- Ti3TaIn2C2 [P3m1, #156]: r²SCAN elastic modulus c11 311 GPa, elastic modulus c12 72.1 GPa, elastic modulus c13 81.0 GPa, elastic modulus c33 272 GPa, elastic modulus c44 103 GPa, elastic modulus c14 -3.5 GPa
- La3Ni2In4 [C2/m, #12]: r²SCAN ΔH_f -0.5 eV/atom
- CaCu4Zn [F-43m]: r²SCAN modulus of elasticity in shear 27.7 GPa, elastic modulus (E) 75.9 GPa, ν 0.37, volumetric mass density 6.81 g/cm^3, bulk modulus −V(∂P/∂V) 96.5 GPa, Ranganathan–Ostoja-Starzewski anisotropy index 0.10
- In4Ga3As6Sb [R3m]: SOGGA11 (remark: doubtful: it includes the strain energy of another functional's geometry) ΔH_f -0.1 eV/atom
- B3 AlSb: AM05 shear modulus (isotropic average) 29.8 GPa, polycrystalline Young's modulus E 75.2 GPa, polycrystalline Poisson's ratio ν 0.262, elastic stiffness coefficient c11 80.5 GPa, elastic stiffness coefficient c12 38.6 GPa, elastic stiffness coefficient c13 38.6 GPa; vs experiment: shear modulus 31.1 GPa (zincblende, isotropic polycrystal average), Young's modulus 83 GPa (polycrystal, 298 K), Poisson's ratio 0.268 (isotropic average of measured elastic constants), C11 89.4 GPa (300 K), C12 44.2 GPa (ZnS type, single crystal, adiabatic)
- ZrRhCuGa [F-43m]: r²SCAN mean atoms-in-molecules (AIM) basin volume for Zr 12.9 Å3, mean atoms-in-molecules (AIM) basin volume for Rh 19.8 Å3, mean atoms-in-molecules (AIM) basin volume for Cu 14.0 Å3, mean atoms-in-molecules (AIM) basin volume for Ga 14.6 Å3
- WCrRhIr [Pmmm, #47]: r²SCAN magnetic moment 0.0 Bohr magnetons per atom
- Pd2GaSb [P2_1/c, #14]: r²SCAN 4d-projected local density of states at the Fermi level per eV per palladium atom 0.18, 4s-projected local density of states at the Fermi level per eV per gallium atom 0.075, 4p-projected local density of states at the Fermi level per eV per gallium atom 0.20, 5s-projected local density of states at the Fermi level per eV per antimony atom 0.089, 5p-projected local density of states at the Fermi level per eV per antimony atom 0.35
- NiFeSe2 [P-4m2, #115]: r2SCAN+rVV10 nearest-neighbour Fe–Se distance 2.38 Å, nearest-neighbour Ni–Se distance 2.38 Å
- Rb2KNpO5 [Immm]: r2SCAN shifted to the HSE06 gap index of refraction along a at a wavelength of 589 nm 1.88, index of refraction for b-polarized light (589 nm) 1.88, index of refraction along c at a wavelength of 589 nm 1.90
- HgZnSeS [R3m, #160]: HSE calculated E_g (direct) 1.19 eV
- rock-salt MgO: a hybrid's calculation of manganese's light (HSE06 ΔSCF on r2SCAN+U's structure, scaled to measurement) Mn²⁺ emission energy 1.642 eV
- Sc3Pt2Zn [P-3m1, #164]: r²SCAN ω_p 4.76 eV, root mean square (RMS) electron velocity on the Fermi surface 5.44 ×10⁵ m/s, ρλ 12.5 ×10⁻¹⁶ Ω m², smallest intraband plasma frequency 3.83 eV, ħω_p (max) 5.17 eV, resistivity–mean free path product along the best axis 10.8 ×10⁻¹⁶ Ω m²
- Ca2AlGeP [P21/m], at 600 K: r²SCAN 50% thermal conductivity accumulation frequency 51 cm^-1, 90% thermal conductivity accumulation frequency 183 cm^-1
- Zr3Pd2 [P4/mbm, #127]: r²SCAN ω_p 2.54 eV, root mean square (RMS) electron velocity on the Fermi surface 2.29 ×10⁵ m/s, ρλ 19.5 ×10⁻¹⁶ Ω m², smallest intraband plasma frequency 2.28 eV, ħω_p (max) 2.99 eV, resistivity–mean free path product along the best axis 14.0 ×10⁻¹⁶ Ω m²
- Pt2Al3 [P-3m1], +1.2% uniaxial strain along [0001]: WC calculated band gap 0.0 eV
- Au(001) on LiTaO3(10−10) (lithium niobate structure): r2SCAN+rVV10 (remark: this method failed a lab check: a work of adhesion's change between two substrates) separation work 0.64 J/m2, work of adhesion (lesser of the work of separation and twice the metal surface energy) 0.64 J/m2, contact angle 123 °
- 3R-GaSe: DFT-LDA lowest Γ-point phonon frequency excluding acoustic modes (imaginary reported as negative) 56.53 cm^-1
- MnScF5 [C2/c, #15]: r2SCAN+U electron effective mass m* 4.10 m_0
- Pd4Zn3In2 [C2/m, #12]: r²SCAN elastic modulus c55 35.5 GPa, elastic modulus c66 61.3 GPa, elastic modulus c15 19.7 GPa
- Ba3(VO)2(PO4)4 [P-1, #2], oxygen vacancy defect, site 2i at 0.47 0.02 0.19: r2SCAN with HSE06 band edges (remark: further charges may be stable) ZPL energy for hole capture by the +1 charge state 1.70 eV, lattice relaxation energy for hole capture by the +1 charge state 0.91 eV, ⟨ħω⟩ (h⁺ capture, initial q = +1) 87 meV, lower limit of the Huang-Rhys parameter for hole capture at q = +1 10.5, ΔE_b (classical, nonradiative hole capture, q = +1) 0.17 eV, emission peak energy for radiative hole capture in charge state +1 0.79 eV
- Au3InO6 [C2/m, #12], temperature: 900, bands: hse06, carriers: electrons, doping: 19: perturbation theory (r2SCAN) high-frequency dielectric constant used as input to AMSET 6.8
- Mg5Rh6Al [Immm]: r²SCAN 4d-projected local density of states at the Fermi level per eV per rhodium atom 0.50, 3p-projected local density of states at the Fermi level per eV per aluminum atom 0.36
- Sn4BiSb3 [Pm-3m]: r2SCAN+rVV10 ω_p 8.58 eV, root mean square (RMS) electron velocity on the Fermi surface 13.9 ×10⁵ m/s, ρλ 9.89 ×10⁻¹⁶ Ω m²
- WSnS2Se2 [P-3m1, #164]: GGA-PBEsol density of states within about 0.2 eV of the Fermi energy 0.257 states/eV per atom
- Cs3TaS2Se2 [Fmm2, #42]: GGA-PBEsol (remark: without LO-TO splitting) highest optical phonon frequency at Γ 428 cm^-1
- PtAu2Sn8 [C2/m]: r²SCAN σ_abs/V for a small spherical nanoparticle in water at λ = 400–700 nm 9.0 μm²/μm³, σ_abs/V for a small spherical nanoparticle in water at λ = 700–1350 nm 2.3 μm²/μm³
- CrPt9Ag2 [P4/mmm]: MACE-MPA-0 (machine-learned potential) bulk modulus B_0 203 GPa
- Nb5Te4 [I4/m]: r²SCAN nearest-neighbour Nb–Te distance 2.79 Å, smallest niobium–niobium separation d_min 2.95 Å
- HfZrIr4 [F-43m, #216]: MS-B86bl density of states within about 0.4 eV of the Fermi energy 0.926 states/eV per atom
- Ti4NbIr3 [Pmmm, #47]: r²SCAN lightness (L*) 82, a* 0.00, b* (CIELAB color) 7, chroma (C*_ab) 7
- Sc2Ni2Si3 [Cmcm]: r²SCAN lightness (L*) 77, a* -2, b* (CIELAB color) 6, chroma (C*_ab) 7